Experimental results

As measured, GdVO4 (zircon, I41/amd, Z = 4, X-ray powder diffraction) is found to have a unit cell volume of 331.1 Å³.

EuBS3O12 (C2/c, 136 atoms per cell, 300 K, diffraction) was studied experimentally, and its unit cell volume equals 1721 Å³.

Pr (α, hcp, P63/mmc, 2 atoms per cell) was studied experimentally, and its unit cell volume equals 69.01 Å³.

As measured, Cs2NaAl3F12 (R-3m, hexagonal axes, 54 atoms per cell, diffraction) is found to have a unit cell volume of 780 Å³.

In2Te2MoO10 (P21/c, Z = 4, 293 K, diffraction) was studied experimentally, and its unit cell volume equals 819.4 Å³.

As measured, Mg3AlNi2 (Fd-3m, Z = 16, X-ray powder diffraction) is found to have a unit cell volume of 1540 Å³.

C10H10Cl4N2O2Pu (P-1, Z = 1, 100 K, diffraction) was studied experimentally, and its unit cell volume equals 371 Å³.

As measured, Ba2InBiS5 (Cmc21, 36 atoms per cell, 293 K, diffraction) is found to have a unit cell volume of 984.8 Å³.

As measured, Na3Ca3AlSb4 (P63mc, 22 atoms per cell, 200 K, diffraction) is found to have a unit cell volume of 660.2 Å³.

LiFeMo2O8 (P-1, Z = 2, 173 K, diffraction) was studied experimentally, and its unit cell volume equals 315.4 Å³.

As measured, C7BrNF4 (Pna21, Z = 4, 180 K, diffraction) is found to have a unit cell volume of 745.6 Å³.

Ag4GeO4 (P-1, 36 atoms per cell, diffraction) was studied experimentally, and its unit cell volume equals 522.7 Å³.

NdP (Fm-3m, Z = 4, diffraction) was studied experimentally, and its unit cell volume equals 197.7 Å³.

As measured, Fe2W (C41, P63/mmc, Z = 4) is found to have a unit cell volume of 149.8 Å³.

TlMnF3 (Pm-3m, 5 atoms per cell, neutron powder diffraction) was studied experimentally, and its unit cell volume equals 76.66 Å³.

As measured, CdPo (F-43m, 8 atoms per cell) is found to have a unit cell volume of 296.1 Å³.